First-principles data

Within r2SCAN+U+rVV10, tetragonal Rb<sub>3</sub>WCl<sub>7</sub> [P4/mbm] is found to have a Neel temperature of 2.9 K, a mean field temperature of 4.1 K, a Curie Weiss temperature of -4.1 K, a magnon bandwidth of 1.1 meV, a fastest magnon speed of 0.73 km/s and a slowest magnon speed of 0.58 km/s.
tetragonal Y<sub>2</sub>CuO<sub>4</sub> [I4/mmm] was studied in r²SCAN, where its Neel temperature equals 181 K, its mean field temperature equals 389 K, its Curie Weiss temperature equals -335 K, its magnon bandwidth equals 553 meV and its fastest magnon speed equals 160 km/s.
rhombohedral MnSc<sub>2</sub>SnO<sub>6</sub> [R3] was studied in r2SCAN+U, where its Neel temperature equals 1.9 K, its mean field temperature equals 4.5 K, its Curie Weiss temperature equals -12 K, its magnon bandwidth equals 0.86 meV, its fastest magnon speed equals 0.51 km/s and its slowest magnon speed equals 0.08 km/s.
tetragonal Ra<sub>2</sub>CoF<sub>6</sub> [I4/mmm] was studied in r2SCAN+U, where its Neel temperature equals 51 K, its mean field temperature equals 123 K, its Curie Weiss temperature equals -126 K, its magnon bandwidth equals 21 meV and its fastest magnon speed equals 9.5 km/s.
Within r²SCAN, orthorhombic Mg<sub>14</sub>CoFeO<sub>16</sub> [Pmmm] is found to have a Neel temperature of 113 K, a mean field temperature of 266 K, a Curie Weiss temperature of -242 K, a magnon bandwidth of 46 meV and a fastest magnon speed of 22 km/s.
Within r2SCAN+U, orthorhombic PbCrO(BO<sub>3</sub>) [Pnma] is found to have a Neel temperature of 6.1 K, a mean field temperature of 13 K, a Curie Weiss temperature of 3.3 K, a magnon bandwidth of 4.8 meV, a fastest magnon speed of 0.50 km/s and a slowest magnon speed of 0.31 km/s. When it is measured, the Curie-Weiss temperature is -45 K.
monoclinic Cs<sub>4</sub>IrO<sub>4</sub> [C2/m] was studied in r²SCAN, where its Neel temperature equals 11 K, its mean field temperature equals 17 K, its Curie Weiss temperature equals -21 K, its magnon bandwidth equals 3.7 meV, its fastest magnon speed equals 2.4 km/s and its slowest magnon speed equals 0.90 km/s.
Within r²SCAN, TiTaPt6 [P4/mmm] is found to have a Neel temperature of 107 K, a mean field temperature of 127 K, a magnon bandwidth of 123 meV and a fastest magnon speed of 26 km/s.
Within r²SCAN, orthorhombic TiCrSi [Pnma] (remark: The state that began with all its spins parallel has lost its moments, and lies 31 meV per spin above this order in r2SCAN, which is far less than parallel spins do in the model. So its spins don't follow the model, and none of these values can be relied on) is found to have a Neel temperature of 1210 K, a mean field temperature of 1720 K, a Curie Weiss temperature of -1410 K, a magnon bandwidth of 634 meV and a fastest magnon speed of 200 km/s.
Within r2SCAN+U, Ba2NiTe4O10Cl2 [P-1] is found to have a Neel temperature of 0.84 K, a mean field temperature of 2.4 K, a Curie Weiss temperature of -1.9 K, a magnon bandwidth of 0.69 meV and a fastest magnon speed of 0.46 km/s.
monoclinic CsNiMnCl<sub>6</sub> [C2] was studied in r2SCAN+U+rVV10, where its Neel temperature equals 5.1 K, its mean field temperature equals 22 K, its Curie Weiss temperature equals 5.7 K, its magnon bandwidth equals 7.5 meV and its fastest magnon speed equals 0.54 km/s.
Within r2SCAN+U, SnMoF6 [P-1] is found to have a Neel temperature of 2.7 K, a mean field temperature of 3.4 K, a Curie Weiss temperature of 0.65 K, a magnon bandwidth of 1.2 meV, a fastest magnon speed of 0.40 km/s and a slowest magnon speed of 0.23 km/s.
Within r²SCAN, YMnInS3 [Cmcm] is found to have a Neel temperature of 108 K, a mean field temperature of 285 K, a Curie Weiss temperature of -375 K, a magnon bandwidth of 35 meV, a fastest magnon speed of 21 km/s and a slowest magnon speed of 0.89 km/s.
Within r2SCAN+U, tetragonal Ba<sub>2</sub>CaCr<sub>2</sub>O<sub>6</sub> [I4/mmm] is found to have a Neel temperature of 49 K, a mean field temperature of 79 K, a Curie Weiss temperature of 68 K, a magnon bandwidth of 28 meV, a fastest magnon speed of 1.4 km/s and a slowest magnon speed of 0.73 km/s.
Within r2SCAN+U+rVV10, CsTiBr3 [C2/m] is found to have a Neel temperature of 4.5 K, a mean field temperature of 67 K, a Curie Weiss temperature of 63 K, a magnon bandwidth of 41 meV and a fastest magnon speed of 0.56 km/s.
Within r²SCAN, Na5CoO2S [P4/mmm] is found to have a Neel temperature of 11 K, a mean field temperature of 30 K, a Curie Weiss temperature of -39 K, a magnon bandwidth of 7.8 meV and a fastest magnon speed of 3.8 km/s.
cubic Sr<sub>2</sub>FeSbO<sub>6</sub> [Fm-3m] was studied in r²SCAN, where its Neel temperature equals 62 K, its mean field temperature equals 140 K, its Curie Weiss temperature equals -346 K, its magnon bandwidth equals 27 meV, its fastest magnon speed equals 16 km/s and its slowest magnon speed equals 4.6 km/s. Experimentally, Sr2FeSbO6 (perovskite) has a Néel temperature of 36 K.
tetragonal BaFe<sub>2</sub>Si<sub>2</sub> [I4/mmm] was studied in r²SCAN (remark: With all its spins parallel, the crystal lies 70 meV per spin above this order in r2SCAN, which is far less than in the model. So its spins don't follow the model, and none of these values can be relied on), where its Neel temperature equals 280 K, its mean field temperature equals 976 K and its Curie Weiss temperature equals -2240 K.
orthorhombic RuP (ruthenium monophosphide) [Pnma] was studied in r²SCAN, where its Neel temperature equals 91 K, its mean field temperature equals 152 K, its Curie Weiss temperature equals 97 K, its magnon bandwidth equals 502 meV and its fastest magnon speed equals 83 km/s.
orthorhombic K<sub>2</sub>Co<sub>3</sub>Se<sub>4</sub> [Fmmm] was studied in r²SCAN, where its Neel temperature equals 170 K, its mean field temperature equals 367 K, its Curie Weiss temperature equals 365 K and its magnon bandwidth equals 285 meV.
Within r2SCAN+U, CuCrW2O8 [C2/c] is found to have a Neel temperature of 7.0 K, a mean field temperature of 11 K, a Curie Weiss temperature of 2.8 K, a magnon bandwidth of 2.6 meV, a fastest magnon speed of 0.82 km/s and a slowest magnon speed of 0.16 km/s.
Within r2SCAN+U, Fe(SO4)F [C2/c] is found to have a Neel temperature of 114 K, a mean field temperature of 228 K, a Curie Weiss temperature of -258 K, a magnon bandwidth of 25 meV, a fastest magnon speed of 12 km/s and a slowest magnon speed of 2.2 km/s. As measured, it has a Néel temperature of 100 K (by magnetic susceptibility) and a Curie-Weiss temperature of -194 K (fitted from 200 to 300 K, from the magnetic susceptibility, on a powder).
Within r²SCAN, Ta2Co2Zn [P4/mbm] (remark: The state that began with all its spins parallel has moments of quite other sizes, and lies 27 meV per spin above this order in r2SCAN, which is far less than in the model. So its spins don't follow the model, and none of these values can be relied on) is found to have a Neel temperature of 205 K and a mean field temperature of 298 K.
Within r2SCAN+rVV10, orthorhombic Cs<sub>2</sub>RhVS<sub>4</sub> [Fddd] is found to have a Neel temperature of 24 K, a mean field temperature of 60 K, a Curie Weiss temperature of 11 K, a magnon bandwidth of 25 meV and a fastest magnon speed of 7.0 km/s.
Within r²SCAN, orthorhombic CsYMnS<sub>3</sub> [Cmcm] is found to have a Neel temperature of 105 K, a mean field temperature of 273 K, a Curie Weiss temperature of -350 K, a magnon bandwidth of 33 meV, a fastest magnon speed of 20 km/s and a slowest magnon speed of 0.77 km/s.